First-principles data

Formula; Space group; Case; Functional; Remark; Result; experiment
In₀.₇₅Ga₀.₂₅As₀.₂₅Sb₀.₇₅–In₀.₁₈₇₅Al₀.₃₁₂₅Ga₀.₅Sb heterointerface, strained to InAs (001); -; -; HSE06 + spin-orbit coupling; -; "conduction-band edge of In₀.₁₈₇₅Al₀.₃₁₂₅Ga₀.₅Sb above that of In₀.₇₅Ga₀.₂₅As₀.₂₅Sb₀.₇₅ 0.699 eV; valence-band edge of In₀.₇₅Ga₀.₂₅As₀.₂₅Sb₀.₇₅ above that of In₀.₁₈₇₅Al₀.₃₁₂₅Ga₀.₅Sb 0.113 eV; calculated band gap of In₀.₇₅Ga₀.₂₅As₀.₂₅Sb₀.₇₅ 0.110 eV; calculated band gap of In₀.₁₈₇₅Al₀.₃₁₂₅Ga₀.₅Sb 0.923 eV"; -
ScCo₃Si₇; R-3c; -; DFT-r2SCAN; -; "reflectivity (450 nm) 48 %; reflectivity (550 nm) 53 %; reflectivity (633 nm) 53 %; reflectivity (650 nm) 52 %"; -
BaCr2AsO10; P-1; -; DFT-r2SCAN; -; mean atomic volume 14.8 Å³ per atom; -
NaRhZrO₄; Imma; -; DFT-r2SCAN; -; "ΔE_hull 107 meV/atom; atomisation energy per atom 5.64 eV atom⁻¹; crystallographic density Dx 5.23 g/cm³"; -
SnB₂TiSe₆; R-3; -; DFT-HSE06; -; lowest Γ-point phonon frequency excluding acoustic modes (imaginary reported as negative) 12.30 1/cm; -
Na₃LaU₂Te₆; C2/m; -; r2SCAN+rVV10; -; "electron effective mass along the b axis 0.41 m₀; conduction-band effective mass along the bc-plane normal 0.46 m₀; electron effective mass along [001] 0.61 m₀"; -
Hf₂TiS₄Se₂; C2/m; 2D form, 1 layer thick; DFT (LDA); -; surface electron affinity (EA) 5.59 eV; -
CaGa₂S₂Te₂; C2; -; r2SCAN+D3(BJ)-ATM; -; "lowest Γ-point phonon frequency excluding acoustic modes (imaginary reported as negative) 48.38 1/cm; one-third of the trace of the high-frequency dielectric tensor 5.936; mean long-wavelength refractive index 2.436"; -
Zr₂Si (dizirconium silicide); P4/nmm; -; AM05; -; electronic DOS in a window of about ±0.4 eV centered on the Fermi energy 0.720 states/eV per atom; -
Sr4Sb2O; P21/m; -; r2SCAN+rVV10; -; second-order elastic constant C46 -3.9 GPa; -
stannite Cu₂CdGeTe₄; -; -; r2SCAN+rVV10; -; "electric field gradient Vzz at Ge -0.188 ×10²¹ V/m²; ηQ(Ge) 0.00; magnitude of the Ge quadrupole coupling constant 0.892 MHz; highest-frequency Ge NQR line 0.149 MHz; electric field gradient Vzz at Te 42.4 ×10²¹ V/m²; ηQ(Te) 0.30"; -
SrAl4O7; C2/c; neutral O vacancy, site 8f at 0.12 0.26 0.67, O-rich; DFT-r2SCAN; -; energy of formation 6.41 eV; -
LaZn₅/GaN(0001); -; -; DFT-r2SCAN; -; interfacial energy 1.03 J m⁻²; -
rutile IrO₂(100) covered by bcc W(110), fit 3; -; -; r2SCAN+rVV10; -; "work of separation 4.64 J m⁻²; closest atomic contact across the interface 1.92 angstrom; contact potential difference Φ(W) − Φ(IrO₂) -1.20 eV"; -
tetragonal SrS₂(112)/spinel ZnCr₂O₄(110) heterojunction; -; -; r2SCAN+rVV10 with HSE06 band edges; -; "valence-band edge of SrS₂ above that of ZnCr₂O₄ 1.70 eV; conduction-band edge of SrS₂ above that of ZnCr₂O₄ -0.177 eV"; -
Bi₂Ge₂O₇; C2/m; mobile holes (h⁺); HSE06 + spin-orbit coupling; -; "thermopower S with 1e+18 carriers/cm³ at 900 K 716 μV K⁻¹; thermopower S with 1e+19 carriers/cm³ at 900 K 518 μV K⁻¹; thermopower S with 1e+20 carriers/cm³ at 900 K 322 μV K⁻¹; thermopower S with 1e+21 carriers/cm³ at 900 K 141 μV K⁻¹"; -
WN (tungsten mononitride); I4₁md; -; HISS+SOC; -; mean atomic volume 9.9 Å³ per atom; WN (P-6m2): volume 10.23 Å³/atom (diffraction)
VRuAs; F-43m; -; DFT-r2SCAN; signs depend on the cell's orientation; electronic term of the EO tensor element r41 -0.14 pm/V; -
Ba₃Pa₂As₂O₅; I4/mmm; -; r2SCAN shifted to the HSE06 gap; -; "zero-frequency electronic refractive index 2.47; high-frequency dielectric constant ε∞ 6.11; n(589 nm) 2.91; birefringence Δn at long wavelengths 0.258; optical birefringence at 589 nm 0.370; threshold energy for direct absorption of 1 per micrometer 2.13 eV"; -
CoSi₂ (cobalt disilicide); Cmce; -; DFT-r2SCAN; -; "rigidity modulus 119 GPa; Young's modulus (Y) 297 GPa; Poisson's ratio ν 0.25; crystallographic density Dx 5.21 g/cm³; bulk modulus under hydrostatic loading 198 GPa; elastic anisotropy (universal index) 0.07"; "CoSi2 (Fm-3m): Young's modulus 160 GPa, bulk modulus 158 GPa (298 K, 660 A film on Si(100), from fitted C11 and C12, Brillouin scattering); CoSi2 (cubic, Fm-3m): density 4.9 g/cm³ (298 K)"
AlRuPdIn; F-43m; -; DFT-r2SCAN; -; formation energy from the elements -0.48 eV atom⁻¹; -
RbYBiH; R3m; in the RbInBiH lattice; DFT-PBEsol; -; bulk modulus 27 GPa; -
SrCaPb; Pnma; -; DFT-r2SCAN; -; formation energy from the elements -0.76 eV atom⁻¹; -
Ba₂GaSb₂; C2/m; -; r2SCAN+rVV10; -; "bare intraband plasma frequency ħω_p 2.02 eV; lowest unscreened intraband plasma energy over electric-field directions 0.94 eV; lowest plasmon energy 10.45 eV; αs (opaque sample) 64 %; visible light transmittance of a 10 nm film 35 %; bandwidth of hyperbolic dispersion 0.23 eV"; -